DFT results

filled skutterudite CeOs4P12; r²SCAN+rVV10; bulk modulus: 192 GPa [measured: bulk modulus = 150 GPa (filled skutterudite, LaFe4P12 type, x-ray diffraction)]
B2 CoAl; r²SCAN+D4; bulk modulus: 183 GPa [measured: bulk modulus = 162 GPa]
DyPdAs (Pnma); DFT-r2SCAN; bulk modulus: 117 GPa
Ag2HgGeSSe3 (Cm); DFT-PBEsol; bulk modulus: 52 GPa
Ga5O7(OH) (P63mc); DFT-r2SCAN; bulk modulus: 195 GPa
In3BP2As2 (Cmm2); PET-OMat-S (machine-learned potential); bulk modulus: 65 GPa
Cu3RhO6 (R3); DFT-r2SCAN; bulk modulus: 210 GPa
Sb4O5Cl2 (P21/c); r²SCAN+rVV10; bulk modulus: 38 GPa
SrZn2F6 (P-31m); DFT-r2SCAN; bulk modulus: 75 GPa
AgSnF6 (P-1); DFT-r2SCAN; bulk modulus: 23 GPa
CsKO (C2/m); DFT-r2SCAN (remark: doubtful: it relaxed to a cell whose proportions differ from the given one's by over 8%); bulk modulus: 8 GPa
Ta5VSn6 (C2/m); PET-MAD-S 1.6 (machine-learned potential); bulk modulus: 117 GPa
Co3Ni2AgSb6 (R-3); PET-OMat-S (machine-learned potential); bulk modulus: 100 GPa
Ba3Zn2P4 (C2/m); DFT-HSE06; bulk modulus: 49 GPa
TiAuGa2 (P4/mmm); DFT-r2SCAN; bulk modulus: 131 GPa
C11H8FeN4O7 (P-1); r²SCAN+rVV10; bulk modulus: 22 GPa